Computed values

formula	space group	measured	theory	remark	result
half-Heusler YPdBi	-	band gap 0.1 eV (4.6 K, scanning tunnelling spectroscopy)	HSE06	-	calculated least direct gap 0.32 eV; calculated band gap with spin-orbit coupling 0.12 eV; calculated least direct gap with spin-orbit coupling 0.18 eV
Cu4NiSi2S7	P1	-	r2SCAN	-	calculated least direct gap 0.27 eV
monoclinic C8H8CoN4O2S2	P2_1/c	-	HSE06	-	calculated least direct gap 2.76 eV
hexagonal potassium cobalt oxide (K3CoO3)	P6_3/m	-	HSE06	-	calculated least direct gap 3.59 eV
tetragonal iridium tantalum oxide (IrTaO4)	I4_1md	-	HSE06	-	calculated least direct gap 2.52 eV; calculated band gap with spin-orbit coupling 2.35 eV; calculated least direct gap with spin-orbit coupling 2.35 eV
monoclinic intermetallic Ti2CoRhBi2	Pm	-	HSE06	-	calculated least direct gap 1.04 eV; calculated band gap with spin-orbit coupling 0.89 eV; calculated least direct gap with spin-orbit coupling 0.99 eV
orthorhombic copper magnesium aluminum telluride (CuMg2AlTe4)	Pmn2_1	-	HSE06	-	calculated least direct gap 2.56 eV; calculated band gap with spin-orbit coupling 2.32 eV
triclinic lithium silver copper chloride (LiAg2CuCl6)	P1	-	HSE06	-	calculated least direct gap 0.97 eV
trigonal titanium niobium oxide (Ti2NbO6)	P-31m	-	HSE06	-	calculated least direct gap 1.13 eV
hexagonal strontium gallium phosphide (SrGa2P2)	P6_3/mmc	-	HSE06	-	calculated least direct gap 1.15 eV; calculated band gap with spin-orbit coupling 0.65 eV
triclinic MoNCl3	P-1	-	r²SCAN+rVV10	-	calculated least direct gap 1.89 eV
hexagonal samarium iron aluminum sulfide (Sm3FeAlS7)	P6_3	-	r2SCAN	4f levels left out	calculated least direct gap 0.91 eV
hexagonal rubidium lithium ruthenium oxide (RbLiRuO4)	P6_3	-	HSE06	-	calculated least direct gap 2.67 eV
monoclinic Sr2Pd(OH)8	P2_1/c	-	HSE06	-	calculated least direct gap 4.10 eV; calculated band gap with spin-orbit coupling 4.04 eV
BaNd2ZnO5	I4/mcm	-	HSE06	4f levels left out	calculated least direct gap 4.73 eV
monoclinic B3P3N8	C2	-	HSE06	-	calculated least direct gap 4.79 eV; density 3.73 g/cm³; energy above competing phases 216 meV/atom
BaZnPuO5	C2/c	-	HSE06	-	calculated least direct gap 2.47 eV
cubic magnesium zinc oxide (Mg3ZnO4)	Pm-3m	-	HSE06	-	calculated least direct gap 5.40 eV
cubic thallium tin chloride (Tl2SnCl6)	Fm-3m	-	HSE06	-	calculated least direct gap 3.69 eV; calculated band gap with spin-orbit coupling 3.46 eV; calculated least direct gap with spin-orbit coupling 3.67 eV
orthorhombic manganese indium chromium oxide (MnInCrO4)	Imma	-	HSE06	-	calculated least direct gap 3.44 eV
Cu2Mn(PO4)2	P1	-	HSE06	-	calculated least direct gap 2.79 eV
monoclinic hafnium vanadium oxide (HfV2O6)	C2/m	-	HSE06	-	calculated least direct gap 3.00 eV; calculated band gap with spin-orbit coupling 2.96 eV
triclinic SbI5Cl6	P-1	-	HSE06	-	calculated least direct gap 1.96 eV; calculated band gap with spin-orbit coupling 1.75 eV; calculated least direct gap with spin-orbit coupling 1.76 eV
trigonal Tl6TeS2	P31m	-	HSE06	-	calculated least direct gap 1.44 eV; calculated band gap with spin-orbit coupling 1.05 eV; calculated least direct gap with spin-orbit coupling 1.19 eV
rhombohedral cesium cerium dysprosium selenide (Cs3CeDy3Se8)	R-3m	-	HSE06	4f levels left out	calculated least direct gap 1.99 eV
TmMoO4F	P21/c	-	HSE06	4f levels left out	calculated least direct gap 5.35 eV
PdCrF6	R-3	-	HSE06	-	calculated least direct gap 2.42 eV
cubic Zn3Sb4O6F6	I-43m	-	HSE06	-	calculated least direct gap 4.56 eV; calculated band gap with spin-orbit coupling 4.48 eV; calculated least direct gap with spin-orbit coupling 4.48 eV
tetragonal intermetallic IrGa3	P4_2/mnm	-	HSE06	-	calculated least direct gap 0.33 eV; calculated band gap with spin-orbit coupling 0.00 eV
tetragonal lithium barium protactinium oxide (Li2BaPa2O7)	I4/mmm	-	HSE06	-	calculated least direct gap 5.03 eV; calculated band gap with spin-orbit coupling 4.53 eV; calculated least direct gap with spin-orbit coupling 4.53 eV
trigonal francium neptunium chloride (Fr2NpCl6)	P-3m1	-	HSE06	-	calculated least direct gap 3.70 eV
monoclinic strontium gallium phosphide (Sr3Ga2P4)	C2/c	-	HSE06	-	calculated least direct gap 1.87 eV